Computed values

* Mn3NiAl4 in Fmmm: DFT-PBEsol volume 12 Å³/atom
* Nb3MnIr4 in Pmma: DFT (r2SCAN) volume 15 Å³/atom
* BiCu2O4 in I-4: r2SCAN+U volume 11 Å³/atom
* InAl2Ga4P4Sb3 in Cm: DFT (r2SCAN) volume 24 Å³/atom
* MgAl3Sc2Cd2 in Immm: PET-OMAD-S (machine-learned potential) volume 19 Å³/atom
* Sr7CaCo3Fe5O24 in Cm: r2SCAN+U volume 11 Å³/atom
* ScLiGaAl in Pmmm: r2SCAN+SOC volume 17 Å³/atom
* platinum ditelluride in I4/mmm: r2SCAN+rVV10 volume 26 Å³/atom; vs lab value: PtTe2 (P-3m1): volume = 24.43 Å³/atom (diffraction)